When a cubic GaP (110)/orthorhombic ScAlN2 (010) [wurtzite (10-10)] stack, lattice match 2 is calculated with r2SCAN+rVV10 with HSE06 band edges, the VBO (film relative to the substrate) is 1.63 eV and the CBO (film relative to the substrate) is -0.371 eV.

When iron at the scandium position in monoclinic Al4Sc2Sr6O15 (space group C2) is calculated with HSE06 (remark: further charges may be stable), the charge-state transition level (0/1+) referenced to the VBM is 0.37 eV, the charge-state transition level (0/1+) under the CBM is 5.40 eV, the charge-state transition level (1−/0) referenced to the VBM is 3.19 eV, the charge-state transition level (1−/0) under the CBM is 2.59 eV, the charge-state transition level (3−/1−) referenced to the VBM is 5.55 eV and the charge-state transition level (3−/1−) under the CBM is 0.22 eV.

We ran PBEsol on hexagonal Sc3Y (space group P63/mmc) and found that its phonon-limited basal-plane resistivity at 300 K is 113.4 μΩ·cm, its phonon-limited electrical resistivity ρc at 300 K is 29.86 μΩ·cm, its electron-phonon coupling parameter is 0.585 and its electronic MFP λe (T = 300 K) is 1.806 nm.

When sulfur on the phosphorus site in rhombohedral Ga4CdP4S (space group R3m) (Wyckoff 3a (0, 0, 0.05), at the chemical potential limit that most favors the defect) is calculated with r2SCAN with HSE06 band edges, the defect formation energy of the +1 charge state for EF at the valence band edge is -0.87 eV and the defect formation energy of the 0 charge state for EF at the valence band edge is 1.47 eV.

When β-V3S is calculated with r2SCAN, the 3d-projected electron count per V site in the occupied bands is 4.1, the centroid of the occupied V 3d PDOS (EF = 0) is -1.99 eV, the 3p-projected electron count per S site in the occupied bands is 4.4 and the centroid of the occupied S 3p PDOS (EF = 0) is -7.10 eV.

When beta-SbO2 is calculated with GW (G₀W₀@r2SCAN), the calculated direct gap Eg^dir is 4.22 eV, the quasiparticle weight at the valence band maximum is 0.79, the quasi-particle pole strength at the conduction band bottom is 0.82, the bandgap calculated with spin–orbit coupling (SOC) is 4.12 eV and the calculated direct gap Eg,dir with spin-orbit coupling included is 4.21 eV. In experiments on SbO2 (phase not stated), the optical gap is 2.95 eV (UV spectroscopy). In experiments on SbO2 (Pna21), the band gap is 3.26 eV (powder, UV-vis absorption at room temperature).

We ran r2SCAN on YAu3Zn9 (space group C2/m) and found that its reflectance at a wavelength of 450 nm is 53 %, its reflectance at a wavelength of 550 nm is 61 %, its reflectance at a wavelength of 633 nm is 71 % and its reflectance at a wavelength of 650 nm is 73 %.

When tetragonal PdZrSc2 (space group P4/mmm) (under biaxial strain of -0.5% in the (001) plane) is calculated with r2SCAN, the lattice constant a is 3.304 Å, the lattice parameter c is 7.598 Å, the density ρ is 5.758 g/cc, the ⟨dNN⟩ is 2.929 Å, the shortest Zr–neighbor distance in the first coordination shell is 3.199 Å and the maximum distance from Zr to its first-shell neighbors is 3.304 Å.

When trigonal In2Ag2SrBa (space group P-3m1) is calculated with r2SCAN, the shear modulus of elasticity is 13.7 GPa, the E-modulus is 36.4 GPa, the Poisson ratio (ν) is 0.33, the density ρ is 6.06 g/cc, the bulk modulus is 32.3 GPa and the universal anisotropy is 0.62.

When Zr3Ag4Zn2 (space group Cccm) is calculated with r2SCAN, the calculated energy band gap is 0.00 eV.

When PaRuB4 (space group Cmmm) is calculated with r2SCAN, the DOS at EF is 0.40 per eV per atom.

When a (001)-oriented surface of tetragonal Ag2CeSi2 (space group I4/mmm) is calculated with r2SCAN, the specific surface energy is 1.22 J/m^2.

When a neutral Zn vacancy (site 2 of 2) in Mg2Zn3S5 (space group Imm2) (30-atom cell) is calculated with r2SCAN, the total spin magnetic moment of the cell is 2 μ_B and the maximum site-projected spin moment is 0.318 μ_B.

When orthorhombic InScTe3 (space group Cmc21) (at a temperature of 600 K) is calculated with r2SCAN+rVV10, the κL along a in a single 100 nm grain is 1.4 W/mK, the intragrain lattice thermal conductivity along b for a grain size of 100 nm is 0.25 W/mK and the intragrain lattice thermal conductivity along c for a grain size of 100 nm is 0.97 W/mK.

We ran PBEsol on tetragonal VNbC2 (space group P4/mmm) (1/1 superlattice) and found that its ΔHf is -0.50 eV per atom.

We ran r2SCAN+rVV10 on rhombohedral BiSnZnSb (space group R3m) and found that its Sb NQCC (absolute value) is 207 MHz and its highest-frequency Sb NQR line is 62.0 MHz.

We ran r2SCAN on hexagonal Pt4PrB (space group P6/mmm) and found that its real part of the relative permittivity at 633 nm is -4.0 and its absorptive part ε2 of the complex permittivity for 633 nm light is 25.

When BaSn (space group Cmcm) is calculated with r2SCAN, the 5p-projected electron count per Ba site in the occupied bands is 6.0, the centroid of the occupied Ba 5p PDOS (EF = 0) is -14.37 eV, the 5s-projected electron count per Sn site in the occupied bands is 1.6, the centroid of the occupied Sn 5s PDOS (EF = 0) is -7.20 eV, the 5p-projected electron count per Sn site in the occupied bands is 3.6 and the centroid of the occupied Sn 5p PDOS (EF = 0) is -1.92 eV.

We ran r2SCAN on Ti5Si3 on Si(001), with segregated Al and found that its interfacial energy γ is 0.93 J/m^2.

We ran r2SCAN on orthorhombic Y2CaS4 (space group Cmcm) and found that its E_above_hull is 15 meV per atom, its cohesive energy per atom is 5.57 eV per atom and its density ρ is 3.45 g/cc. In the lab, Y2CaS4 (Yb3S4 type, Pnma) shows a density of 3.48 g/cm³ (low-temperature modification, X-ray).

We ran PBEsol on hexagonal Co5NiGe3 (space group P63/mcm) (at a pressure of 6 GPa) and found that its magnetic moment is 0.17 Bohr magnetons per atom.

We ran r2SCAN+rVV10 on La5Te7 (space group C2/m) and found that its shear modulus of elasticity is 20 GPa and its E-modulus is 53 GPa.

When orthorhombic AgCuLa2 (space group Pmn21) is calculated with r2SCAN, the ε2^inter(0.5 eV) is 71, the ε2^inter(0.75 eV) is 59, the ε2^inter(1 eV) is 45, the ε2^inter(1.25 eV) is 42, the ε2^inter(1.5 eV) is 27 and the ε2^inter(2 eV) is 13.

When monoclinic Mn2Ge3O8 (space group C2/m) (at a temperature of 300 K) is calculated with r2SCAN+U, the lattice thermal conductivity (κl) along [100] is 9.5 W/mK, the κ_lat (b axis) is 11 W/mK and the lattice thermal conductivity κl in the c direction is 14 W/mK.